DFT results

Q: What does MACE-MPA-0 (machine-learned potential) give for CaTlO6Br (P312)?
A: The volume per atom is 14.2 Å³ per atom.

Task: estimate the r²SCAN result for the indium nickel bismuth antimonide In4Ni4Bi3Sb (P-43m).
Answer: volume per atom 21.3 Å³ per atom

Q: What does PBEsol give for Mn3TeO8 (P2)?
A: The volume per atom is 10.0 Å³ per atom.

Q: What does r²SCAN give for ordered LaIn0.125Al0.875O3 (Pm-3m)?
A: The volume per atom is 11.2 Å³ per atom.

Task: estimate the vdW-DF3-opt2 result for beta-NbH.
Answer: volume per atom 10.3 Å³ per atom

In the lab, SmScO3 (Pnma) shows a volume of 12.70 Å³/atom (diffraction).
Task: estimate the HSE06 result for the samarium scandium oxide SmScO3 (Pnma).
Answer: volume per atom 12.6 Å³ per atom

Q: What does r²SCAN give for Ba2LaBiO6 (C2/m) (-1.5% uniaxial strain along [010])?
A: The volume per atom is 16.9 Å³ per atom.

Task: estimate the r²SCAN result for V5B2Sb (I4/mcm).
Answer: volume per atom 12.3 Å³ per atom

Task: estimate the r²SCAN+rVV10 result for NaLiPb2Cl6 (R3).
Answer: volume per atom 25.8 Å³ per atom

Task: estimate the PET-OMat-S+D3(BJ) (machine-learned potential) result for the rubidium lithium iridium hydride Rb2LiIrH6 (P-3m1).
Answer: volume per atom 14.7 Å³ per atom

Q: What does r²SCAN give for Sr2MgGa3 (Fmmm)?
A: The volume per atom is 26.4 Å³ per atom.

Task: estimate the r²SCANh result for the cesium aluminum bismuth hydride CsAlBiH (P3m1).
Answer: volume per atom 30.2 Å³ per atom

Q: What does r²SCAN give for CSi3 (P-4m2)?
A: The volume per atom is 14.7 Å³ per atom.

In experiments on PaAs2 (P4/nmm), the volume is 21.33 Å³/atom (diffraction).
Task: estimate the r²SCAN result for the protactinium arsenide PaAs2 (P4/nmm).
Answer: volume per atom 21.9 Å³ per atom

Task: estimate the r²SCAN result for the Ti-Ir-Pt-Zn compound TiIrPtZn (I-4m2).
Answer: volume per atom 14.4 Å³ per atom

Q: What does r²SCAN+rVV10 give for CsCrP2Se3S4 (C2)?
A: The volume per atom is 26.7 Å³ per atom.